Ag3ReBr2Cl6 [C2/m, monoclinic] | r²SCAN+rVV10 | site-resolved magnetic moment (Re): 1.47 Bohr magnetons | site-resolved magnetic moment (Br): -0.06 Bohr magnetons
Li2NiO3 [C2/m, monoclinic] | r²SCAN+U | Ni 3d orbital occupancy per atom: 7.9 | Ni 3d-band center vs. VBM (occupied states): -3.60 eV | O 2p orbital occupancy per atom: 5.0 | O 2p-band center vs. VBM (occupied states): -2.46 eV
SnS2 [R-3m, rhombohedral] | r²SCAN + spin-orbit coupling | undoped electrical conductivity over relaxation time at 900 K: 0.00078 ×10¹⁸ per Ω m s
Zr3InN [Pmmm] | r2SCAN | N 2p orbital occupancy per atom: 4.0 | centroid of the occupied N 2p PDOS (EF = 0): -5.37 eV
U2AsN2 [P-3m1, trigonal] | HSE06 | cell volume per atom: 17.2 A^3/atom
HfZr2NbZn8 [R3m] | r2SCAN | Hf 5d partial density of states at the Fermi level per eV per Hf atom: 0.75 | Zr 4d partial density of states at the Fermi level per eV per Zr atom: 0.70 | Nb 4d partial density of states at the Fermi level per eV per Nb atom: 1.24 | Zn 3d partial density of states at the Fermi level per eV per Zn atom: 0.012
CrCo2PdN [P4/mmm, tetragonal] | SevenNet-l3i5 (machine-learned potential) | enthalpy of formation: -0.16 eV atom⁻¹
C16H19N2Sb [P-1, triclinic] | r²SCAN+rVV10 | cell volume per atom: 9.1 A^3/atom
3R-MoTe2 | r²SCAN+rVV10 | cell volume per atom: 25.9 A^3/atom [measured: MoTe2 (P63/mmc): volume = 24.96 Å³/atom (diffraction)]
C18H18Cl2F4N2Pd [P-1] | HSE06 | theoretical smallest direct gap: 3.91 eV | theoretical Eg (with SOC): 3.83 eV
Ga4B6O15 [R3, rhombohedral] | r2SCAN (remark: signs depend on the cell's orientation) | linear EO (Pockels) coefficient r33: -0.87 pm/V | linear EO (Pockels) coefficient r13: 0.77 pm/V | linear EO (Pockels) coefficient r51: 0.75 pm/V | linear EO (Pockels) coefficient r22: -0.31 pm/V | linear EO (Pockels) coefficient r11: 0.18 pm/V | linear EO (Pockels) coefficient r41: 0.01 pm/V
Cs3FeO3 [P2_1/c, monoclinic] | r²SCAN+U shifted to the HSE06 gap | static refractive index n(0): 1.84 | high-frequency relative permittivity: 3.40 | 589 nm refractive index: 1.90 | Δn (long-wavelength limit): 0.071 | birefringence at 589 nm: 0.086 | Abbe number: 22